Computed values

When La₁₂OCl₃₄ in Pm, monoclinic (site: La5) is calculated with PBEsol ΔSCF, scaled to measurement, the estimated energy of the first Ce³⁺ 4f–5d absorption band is 3.51 eV.